First-principles data

Fe6Sn3SiGe2 (Immm); WC; density of states within about 0.4 eV of the Fermi level 0.762 states/eV per atom
orthorhombic ZrV$_2$O (zirconium vanadium oxide) (Cmmm, #65); DFT (r2SCAN); density of states within about 0.4 eV of the Fermi level 0.752 states/eV per atom; spin polarisation near the Fermi level 12.99 %; largest spin moment on one atom 0.518 μB
tetragonal Sc$_3$TiIr$_4$ intermetallic (P4/mmm, #123), neutral titanium vacancy ($\mathrm{V_{Ti}}$), cell size N$_{atoms}$ = 32; vdW-DF2; density of states within about 0.4 eV of the Fermi level 0.381 states/eV per atom
orthorhombic NbMoSn$_2$S$_8$ (niobium molybdenum tin sulfide) (Pmm2, #25), neutral sulfur vacancy ($\mathrm{V_{S}}$) (next to 1 Nb and 2 Sn), cell size N$_{atoms}$ = 24; rev-vdW-DF2; density of states within about 0.4 eV of the Fermi level 0.262 states/eV per atom
monoclinic Fe$_2$Y$_2$CSi$_2$ (C2/m, #12); DFT-LDA; density of states within about 0.4 eV of the Fermi level 0.487 states/eV per atom
orthorhombic ScMo$_2$AlIn$_3$ intermetallic (Cmmm, #65), ordering with Cmmm symmetry, 25% of pairs unlike; DFT (r2SCAN); density of states within about 0.4 eV of the Fermi level 0.531 states/eV per atom; energy relative to the Fmm2 order -11.78 meV/atom
rhombohedral Ag$_3$Cu$_4$ intermetallic (R$\bar{3}$m, #166); DFT-LDA; density of states within about 0.4 eV of the Fermi level 0.289 states/eV per atom
monoclinic Ni$_2$Cu$_3$Al$_2$In$_3$ intermetallic (Cm, #8); DFT (r2SCAN); density of states within about 0.4 eV of the Fermi level 0.307 states/eV per atom; energy of mixing from Ni2Cu3Al5 and Ni2Cu3In5 in the Cm structure 29.19 meV/atom
orthorhombic Zr$_2$NiSi$_3$ (zirconium nickel silicide) (Fmmm, #69); hybrid DFT (HSE06); density of states within about 0.4 eV of the Fermi level 0.203 states/eV per atom
trigonal TiCo$_2$P$_2$ (titanium cobalt phosphide) (P$\bar{3}$m1, #164), iron-for-cobalt substitution ($\mathrm{Fe_{Co}}$), doped with 16.7% iron; DFT (PBEsol); density of states within about 0.4 eV of the Fermi level 0.763 states/eV per atom
hexagonal VSe$_2$ (vanadium selenide) (P6$_3$/mmc, #194), neutral selenium vacancy ($\mathrm{Vac_{Se}}$) (site 2 of 2), cell size N$_{atoms}$ = 36; r²SCAN+D3(BJ); density of states within about 0.4 eV of the Fermi level 0.418 states/eV per atom; spin polarisation near the Fermi level 43.84 %; net spin moment of the cell 14.29 μB; largest spin moment on one atom 1.736 μB
tetragonal LaSc$_4$ intermetallic (I4/mmm, #139); DFT (PBEsol); density of states within about 0.4 eV of the Fermi level 1.764 states/eV per atom; shear modulus (Hill average) 20.97 GPa; Young's modulus (Hill average) 54.89 GPa; elastic constant C11 85.43 GPa; elastic constant C12 15.66 GPa; elastic constant C13 42.88 GPa
tetragonal TaNb$_5$Ir$_2$ intermetallic (P$\bar{4}$m2, #115), neutral niobium-on-iridium antisite defect ($\mathrm{Nb_{Ir}}$), cell size N$_{atoms}$ = 32; SOGGA; density of states within about 0.4 eV of the Fermi level 0.741 states/eV per atom
2H-NbSe$_2$ (P6$_3$/mmc, #194), iron-for-niobium substitution ($\mathrm{Fe_{Nb}}$), site fraction 1/8; vdW-DF-cx; density of states within about 0.4 eV of the Fermi level 0.562 states/eV per atom; net spin moment of the cell 0.002 μB; largest spin moment on one atom 0.001 μB
LaFeO3 (R-3c), spins parallel; DFT (r2SCAN); density of states within about 0.4 eV of the Fermi level 0.210 states/eV per atom; spin polarisation near the Fermi level -28.73 %; largest spin moment on one atom 4.096 μB [expt.: LaFeO3 (orthorhombic perovskite, Pnma): ordered moment 4.6 μB (for Fe)]
monoclinic Ni$_2$AgS$_4$ (nickel silver sulfide) (P2/m, #10), -2.4% biaxial strain parallel to (001); DFT (PBEsol); density of states within about 0.4 eV of the Fermi level 0.431 states/eV per atom; energy relative to the unstrained cell 6.808 meV/atom; mean in-plane stress, positive in tension -2.654 GPa